We ran r²SCAN+U on NiCaP2O7 (P-1, No. 2) and found that its net magnetization is 0.00 μ_B/atom. We ran DFT-r2SCAN on Al9Ir3Mg2 (Cmcm, No. 63) and found that its 11 component of the elastic stiffness tensor in Voigt notation is 225 GPa, its 12 component of the elastic stiffness tensor in Voigt notation is 112 GPa, its 13 component of the elastic stiffness tensor in Voigt notation is 69.8 GPa, its 22 component of the elastic stiffness tensor in Voigt notation is 227 GPa, its 23 component of the elastic stiffness tensor in Voigt notation is 76.2 GPa and its 33 component of the elastic stiffness tensor in Voigt notation is 187 GPa. When YbCo6Ge6 (P6/mmm) is calculated with DFT-r2SCAN, the Fermi-level DOS including spin-orbit effects is 0.71 per eV per atom. We ran DFT-PBEsol on Mg2NaRbAs2 (P4mm, No. 99) and found that its lowest Γ-point phonon frequency excluding acoustic modes (imaginary reported as negative) is 76.33 cm⁻¹. When O replacing As in Mg2Si2AsP3 (C2, No. 5) is calculated with r²SCAN with HSE06 band edges, the number of singly occupied orbitals in the +1 charge state is 0.00, the number of singly occupied orbitals in the 0 charge state is 1 and the number of singly occupied orbitals in the -1 charge state is 0.00. We ran AK13 on TaGaBa2O6 (Fm-3m, No. 225) (remark: doubtful) and found that its directionally averaged hole effective mass (harmonic mean) is 1.549 m0. When Co4Li3O8 (R-3m, No. 166) is calculated with DFT-HSE06, the computed energy gap is 2.62 eV. When Ba2PbF8 (Cm) is calculated with r²SCAN shifted to the HSE06 gap, the zero-frequency electronic refractive index is 1.61, the high-frequency dielectric constant ε∞ is 2.60, the optical constant n at 589 nm is 1.63, the optical anisotropy Δn in the long-wavelength limit is 0.017, the birefringence Δn at 589 nm is 0.021 and the Abbe coefficient is 42. When vanadium diantimonide (I4/mcm, No. 140) (-2% biaxial strain in the (110) plane) is calculated with PET-OMat-S (machine-learned potential), the lowest Γ-point phonon frequency excluding acoustic modes (imaginary reported as negative) is 101.7 cm⁻¹. We ran r²SCAN+rVV10 with HSE06 band edges on Mg replacing In in indium(III) selenide (Cc, No. 9) (site 4a at 0 0.08 0, in the growth that favours it most) (remark: further charges may be stable) and found that its defect formation energy E^f for a mid-gap Fermi level is 0.66 eV. We ran r²SCAN+rVV10 on Ca2Ba2SbAsO (I4mm, No. 107) and found that its me* (∥ ab) is 0.16 m0 and its electron effective mass along c is 1.2 m0. We ran r²SCAN+rVV10 on Rb3ScTh2Te6 (C2/m) and found that its E_f is -1.40 eV per atom. We ran DFT-r2SCAN on Sc2Y3Sb3 (P63/mcm, No. 193) and found that its elastic shear modulus is 44 GPa and its E is 110 GPa. We ran r²SCAN with HSE06 band edges on F replacing O in lithium ditungstate (P-1, No. 2) (site 2i at 0.08 0.71 0.87, in the growth that favours it most) (remark: further charges may be stable) and found that its ΔEf(q = +1) with the Fermi energy at the VBM is -2.43 eV and its ΔEf(q = 0) with the Fermi energy at the VBM is 1.30 eV. When PdRb2H6 (Fm-3m, No. 225) is calculated with LDA+SOC, the me* is 0.68 m0. We ran r²SCAN+rVV10 on AgBaTe2 (P4/nmm, No. 129) and found that its density ρ is 6.67 g/cc. When a hcp Er (10-10)/TiSi2 (010) [Cmcm] junction is calculated with r²SCAN+rVV10, the work of separation W_sep is 3.43 J/m2, the d_min (film–substrate) is 2.65 Å and the contact potential difference (CPD) is -1.76 eV. When Gd2SBr2 (R-3m, No. 166) is calculated with r²SCAN+rVV10, the E_exf per unit area is 14.5 meV/Å², the exfoliation energy is 40 meV atom⁻¹, the monolayer DOS at EF is 0.22 per eV per atom, the single-layer band overlap is 0.20 eV and the single-layer work function Φ is 3.94 eV. We ran DFT-HSE06 on a nanosheet of MoWS3Se and found that its lattice constant a is 3.186 Å, its b-axis lattice constant is 5.516 Å, its average nearest-neighbour interatomic distance is 2.411 Å, its vertical height h between the lowest and highest atoms is 3.256 Å, its distance from tungsten to the closest atom in its first coordination shell is 2.390 Å and its maximum distance from W to its first-shell neighbors is 2.515 Å. We ran DFT-r2SCAN on TaLaN2S (P4mm, No. 99) and found that its lowest Γ-point phonon frequency excluding acoustic modes (imaginary reported as negative) is 104.3 cm⁻¹, its Tr(κL)/3 at 300 K is 14.29 W/m-K, its 300 K lattice thermal conductivity (LTC) transverse to the c axis is 18.09 W/m-K, its κL along the c axis at 300 K is 6.671 W/m-K and its orientation-averaged phonon thermal conductivity at 300 K for isotopically pure material is 14.32 W/m-K. When HgCsGeSe3 (C2/m, No. 12) is calculated with DFT-r2SCAN, the r2SCAN Eg w/o SOC is 1.64 eV. We ran HSE06 + spin-orbit coupling on conduction electrons in C40 tungsten disilicide and found that its Seebeck coefficient S at T = 900 K and doping concentration 1e+18 cm⁻³ is -17 μV/K, its Seebeck coefficient S at T = 900 K and doping concentration 1e+19 cm⁻³ is -138 μV/K, its Seebeck coefficient S at T = 900 K and doping concentration 1e+20 cm⁻³ is -308 μV/K and its Seebeck coefficient S at T = 900 K and doping concentration 1e+21 cm⁻³ is -161 μV/K. We ran DFT-r2SCAN on pyrochlore calcium pyrotantalate and found that its hole Fröhlich polaron binding energy is 324 meV and its electron Fröhlich polaron binding energy is 191 meV. When Bi7Zr10 (P-31m, No. 162) is calculated with DFT-r2SCAN, the zirconium 4d density of states at the Fermi energy per eV per zirconium atom is 0.89, the bismuth 6s density of states at the Fermi energy per eV per bismuth atom is 0.016 and the bismuth 6p density of states at the Fermi energy per eV per bismuth atom is 0.11. We ran r²SCAN+rVV10 on scandium(III) telluride (R-3m, No. 166) and found that its ratio of bulk modulus to shear modulus is 1.54, its longitudinal wave velocity is 3.28 km s⁻¹, its shear-wave speed cs is 1.94 km s⁻¹, its Debye-averaged speed of sound is 2.15 km s⁻¹, its characteristic Debye temperature Θ is 206 K and its minimum phonon thermal conductivity is 0.41 W/m-K. When Ti4AgS8 (R-3m, No. 166) is calculated with DFT-r2SCAN, the C_abs/V of a small sphere in water (400–700 nm) is 14 μm²/μm³ and the C_abs/V of a small sphere in water (700–1350 nm) is 4.3 μm²/μm³. When Al27.7Li9.1Sr8.6O54.6 glass is calculated with r²SCAN+rVV10 (remark: a learned potential made the glass), the harmonic cV at 100 K is 0.255 kJ/(kg K), the harmonic cV at 150 K is 0.404 kJ/(kg K), the harmonic cV at 200 K is 0.528 kJ/(kg K), the harmonic cV at 250 K is 0.628 kJ/(kg K), the harmonic cV at 300 K is 0.706 kJ/(kg K) and the harmonic cV at 400 K is 0.812 kJ/(kg K). Measurements on EuOBr (P4/nmm) find a volume of 20.57 Å³/atom (diffraction). When EuOBr (P4/nmm) is calculated with r²SCAN+rVV10, the volume is 20.4 Å³/atom. We ran DFT-r2SCAN on Zn5LiN4 (P-42m, No. 111) and found that its net magnetization is 0.00 μ_B/atom. When NH4CuPO4·H2O (Pmn21) is calculated with r²SCAN+rVV10, the density ρ is 2.79 g/cc. When SnCu3Pt4 (I4/mmm, No. 139) is calculated with DFT-HSE06, the E_f is -0.39 eV per atom. We ran r²SCAN+rVV10 on AgPtBaSb2 (P4/nmm, No. 129) and found that its zz component of the Ba electric-field-gradient tensor in its principal axis system is 3.54 ×10²¹ V/m², its Ba-site field-gradient asymmetry parameter is 0.00, its absolute value of the nuclear quadrupole coupling constant of barium is 20.2 MHz, its highest Ba NQR frequency is 10.1 MHz, its zz component of the Ag electric-field-gradient tensor in its principal axis system is -1.95 ×10²¹ V/m² and its Ag-site field-gradient asymmetry parameter is 0.01.